formula & symmetry & method & result & measured \\
\hline
monoclinic TaTe2 & C2/m & r2SCAN+rVV10 & unscreened plasma energy of free electrons 2.30 eV; least unscreened plasma energy over polarisations 1.40 eV; lowest plasmon 19.52 eV; sunlight absorbed by an opaque piece 56 %; daylight through a 10 nm film 38 %; width of hyperbolic range 0.00 eV & plasma energy 2.83 eV (in the basal plane, 300 K, ab-plane reflectance) \\
Cu2SiTe4 & I-42m & r2SCAN+rVV10 & unscreened plasma energy of free electrons 3.32 eV; least unscreened plasma energy over polarisations 3.07 eV; lowest plasmon 16.13 eV; sunlight absorbed by an opaque piece 56 %; daylight through a 10 nm film 72 %; width of hyperbolic range 0.00 eV & - \\
Pd8SiP2 & C2/m & DFT-r2SCAN & unscreened plasma energy of free electrons 4.30 eV; least unscreened plasma energy over polarisations 3.47 eV; lowest plasmon 16.95 eV; plasmonic quality −ε1/ε2 at 633 nm 0.08; sunlight absorbed by an opaque piece 43 %; daylight through a 10 nm film 26 % & - \\
YTi5 & P-62m & DFT-r2SCAN & unscreened plasma energy of free electrons 2.04 eV; least unscreened plasma energy over polarisations 1.88 eV; lowest plasmon 9.12 eV; sunlight absorbed by an opaque piece 41 %; daylight through a 10 nm film 16 %; width of hyperbolic range 0.00 eV & - \\
Hf4ZrC4 & I4/m & DFT-r2SCAN & unscreened plasma energy of free electrons 3.44 eV; least unscreened plasma energy over polarisations 3.33 eV; lowest plasmon 20.24 eV; sunlight absorbed by an opaque piece 52 %; daylight through a 10 nm film 28 %; width of hyperbolic range 0.00 eV & - \\
La2GeSi3 & Fmmm & DFT-r2SCAN & unscreened plasma energy of free electrons 5.18 eV; least unscreened plasma energy over polarisations 3.51 eV; lowest plasmon 13.87 eV; plasmonic quality −ε1/ε2 at 633 nm 0.76; sunlight absorbed by an opaque piece 34 %; daylight through a 10 nm film 31 % & - \\
Ba6Mg5Zn & Cmmm & DFT-r2SCAN & unscreened plasma energy of free electrons 3.47 eV; least unscreened plasma energy over polarisations 3.13 eV; lowest plasmon 7.78 eV; plasmonic quality −ε1/ε2 at 633 nm 0.12; sunlight absorbed by an opaque piece 41 %; daylight through a 10 nm film 36 % & - \\
Sc4SbS2 & Cmcm & DFT-r2SCAN & unscreened plasma energy of free electrons 2.12 eV; least unscreened plasma energy over polarisations 1.79 eV; lowest plasmon 17.24 eV; sunlight absorbed by an opaque piece 50 %; daylight through a 10 nm film 40 %; width of hyperbolic range 0.00 eV & - \\
Ba2IrPdAl4 & Amm2 & DFT-r2SCAN & unscreened plasma energy of free electrons 3.49 eV; least unscreened plasma energy over polarisations 2.47 eV; lowest plasmon 11.65 eV; plasmonic quality −ε1/ε2 at 633 nm 0.35; sunlight absorbed by an opaque piece 44 %; daylight through a 10 nm film 46 % & - \\
BiTh2N2 & I4/mmm & DFT-r2SCAN & unscreened plasma energy of free electrons 4.02 eV; least unscreened plasma energy over polarisations 0.29 eV; lowest plasmon 1.71 eV; width of clear window above plasmon 0.66 eV; sunlight absorbed by an opaque piece 57 %; daylight through a 10 nm film 79 % & - \\
Pt9ZnGa2 & P4/mmm & DFT-r2SCAN & unscreened plasma energy of free electrons 4.86 eV; least unscreened plasma energy over polarisations 4.46 eV; lowest plasmon 21.24 eV; sunlight absorbed by an opaque piece 39 %; daylight through a 10 nm film 10 %; width of hyperbolic range 0.00 eV & - \\
Sc4Au5Zn & P4/mmm & DFT-r2SCAN & unscreened plasma energy of free electrons 4.71 eV; least unscreened plasma energy over polarisations 3.56 eV; lowest plasmon 11.96 eV; plasmonic quality −ε1/ε2 at 633 nm 0.19; sunlight absorbed by an opaque piece 40 %; daylight through a 10 nm film 35 % & - \\
Sc2NbRu5Si2 & P4/mbm & DFT-r2SCAN & unscreened plasma energy of free electrons 2.66 eV; least unscreened plasma energy over polarisations 2.06 eV; lowest plasmon 20.61 eV; sunlight absorbed by an opaque piece 49 %; daylight through a 10 nm film 15 %; width of hyperbolic range 0.00 eV & - \\
Zr6RuGe2 & P-62m & DFT-r2SCAN & unscreened plasma energy of free electrons 3.14 eV; least unscreened plasma energy over polarisations 2.60 eV; lowest plasmon 17.50 eV; plasmonic quality −ε1/ε2 at 633 nm 0.07; sunlight absorbed by an opaque piece 41 %; daylight through a 10 nm film 24 % & - \\
Ag2Au3Ge & P2_1/m & DFT-r2SCAN & unscreened plasma energy of free electrons 5.39 eV; least unscreened plasma energy over polarisations 4.42 eV; plasmonic quality −ε1/ε2 at 633 nm 0.40; sunlight absorbed by an opaque piece 31 %; daylight through a 10 nm film 18 %; width of hyperbolic range 0.00 eV & - \\
RhPtBi4 & P2_1/c & r2SCAN+rVV10 & unscreened plasma energy of free electrons 3.32 eV; least unscreened plasma energy over polarisations 3.19 eV; lowest plasmon 14.83 eV; plasmonic quality −ε1/ε2 at 633 nm 0.07; sunlight absorbed by an opaque piece 37 %; daylight through a 10 nm film 13 % & - \\
MgZr7 & Fm-3m & DFT-r2SCAN & unscreened plasma energy of free electrons 3.92 eV; lowest plasmon 15.55 eV; plasmonic quality −ε1/ε2 at 633 nm 0.38; sunlight absorbed by an opaque piece 36 %; daylight through a 10 nm film 25 %; mean interband ε2 from 800 to 2500 nm 46 & - \\
CaIrSi3 & I4mm & DFT-r2SCAN & unscreened plasma energy of free electrons 4.45 eV; least unscreened plasma energy over polarisations 4.23 eV; lowest plasmon 18.11 eV; plasmonic quality −ε1/ε2 at 633 nm 0.47; sunlight absorbed by an opaque piece 39 %; daylight through a 10 nm film 28 % & - \\
TaSe2 & R-3m & r2SCAN+rVV10 & unscreened plasma energy of free electrons 4.35 eV; least unscreened plasma energy over polarisations 1.78 eV; lowest plasmon 20.61 eV; plasmonic quality −ε1/ε2 at 633 nm 0.20; sunlight absorbed by an opaque piece 54 % & TaSe2 (P63/mmc): plasma energy 0.746 eV (along c, from the spectral weight below 2,000 cm⁻¹, by infrared reflectivity, on a single crystal) \\
Ni3RuSi4 & Pm & DFT-r2SCAN & unscreened plasma energy of free electrons 3.57 eV; least unscreened plasma energy over polarisations 2.16 eV; lowest plasmon 21.00 eV; sunlight absorbed by an opaque piece 51 %; daylight through a 10 nm film 24 %; width of hyperbolic range 0.22 eV & - \\
BaScO3 & Pm-3m & DFT-r2SCAN & unscreened plasma energy of free electrons 2.52 eV; lowest plasmon 1.40 eV; width of clear window above plasmon 0.09 eV; sunlight absorbed by an opaque piece 69 %; daylight through a 10 nm film 92 %; mean interband ε2 from 800 to 2500 nm 3.1 & - \\
ScZr9Al2 & P4/mmm & DFT-r2SCAN & unscreened plasma energy of free electrons 2.73 eV; least unscreened plasma energy over polarisations 2.27 eV; lowest plasmon 15.95 eV; plasmonic quality −ε1/ε2 at 633 nm 0.23; sunlight absorbed by an opaque piece 37 %; daylight through a 10 nm film 22 % & - \\
ScMg3 & Fm-3m & DFT-r2SCAN & unscreened plasma energy of free electrons 4.68 eV; lowest plasmon 11.36 eV; plasmonic quality −ε1/ε2 at 633 nm 0.60; sunlight absorbed by an opaque piece 37 %; daylight through a 10 nm film 28 %; mean interband ε2 from 800 to 2500 nm 34 & - \\
Hf6CuAl2 & P-62m & DFT-r2SCAN & unscreened plasma energy of free electrons 3.97 eV; least unscreened plasma energy over polarisations 1.95 eV; lowest plasmon 16.06 eV; sunlight absorbed by an opaque piece 44 %; daylight through a 10 nm film 20 %; width of hyperbolic range 0.00 eV & - \\
Zr4CN3 & Pm-3m & DFT-r2SCAN & unscreened plasma energy of free electrons 7.06 eV; lowest plasmon 2.61 eV; width of clear window above plasmon 0.00 eV; plasmonic quality −ε1/ε2 at 633 nm 3.6; sunlight absorbed by an opaque piece 25 %; daylight through a 10 nm film 76 % & - \\
Ba4SrTa3O12 & Im-3m & DFT-r2SCAN & unscreened plasma energy of free electrons 2.08 eV; lowest plasmon 0.99 eV; width of clear window above plasmon 0.55 eV; sunlight absorbed by an opaque piece 83 %; daylight through a 10 nm film 97 %; mean interband ε2 from 800 to 2500 nm 0.17 & - \\
Mg4NiAg2 & R-3m & DFT-r2SCAN & unscreened plasma energy of free electrons 5.51 eV; least unscreened plasma energy over polarisations 4.70 eV; lowest plasmon 10.09 eV; plasmonic quality −ε1/ε2 at 633 nm 0.84; sunlight absorbed by an opaque piece 28 %; daylight through a 10 nm film 27 % & - \\
Sr3Pt2Si4 & C2/m & DFT-r2SCAN & unscreened plasma energy of free electrons 3.88 eV; least unscreened plasma energy over polarisations 0.89 eV; lowest plasmon 13.31 eV; sunlight absorbed by an opaque piece 52 %; daylight through a 10 nm film 44 %; width of hyperbolic range 0.80 eV & - \\
PuRu3C & Pm-3m & DFT-r2SCAN & unscreened plasma energy of free electrons 4.31 eV; least unscreened plasma energy over polarisations 4.14 eV; lowest plasmon 12.84 eV; sunlight absorbed by an opaque piece 45 %; daylight through a 10 nm film 19 %; mean interband ε2 from 800 to 2500 nm 32 & - \\
Pd8Sn2Se & C2/m & DFT-r2SCAN & unscreened plasma energy of free electrons 4.13 eV; least unscreened plasma energy over polarisations 2.58 eV; plasmonic quality −ε1/ε2 at 633 nm 0.30; sunlight absorbed by an opaque piece 40 %; daylight through a 10 nm film 28 %; width of hyperbolic range 0.00 eV & - \\
ZnGa4Sn & C2/m & DFT-r2SCAN & unscreened plasma energy of free electrons 6.37 eV; least unscreened plasma energy over polarisations 5.51 eV; lowest plasmon 13.33 eV; plasmonic quality −ε1/ε2 at 633 nm 1.2; sunlight absorbed by an opaque piece 16 %; daylight through a 10 nm film 10 % & - \\
Y2NbRu3 & Cmmm & DFT-r2SCAN & unscreened plasma energy of free electrons 4.66 eV; least unscreened plasma energy over polarisations 4.37 eV; lowest plasmon 11.53 eV; sunlight absorbed by an opaque piece 44 %; daylight through a 10 nm film 20 %; width of hyperbolic range 0.00 eV & - \\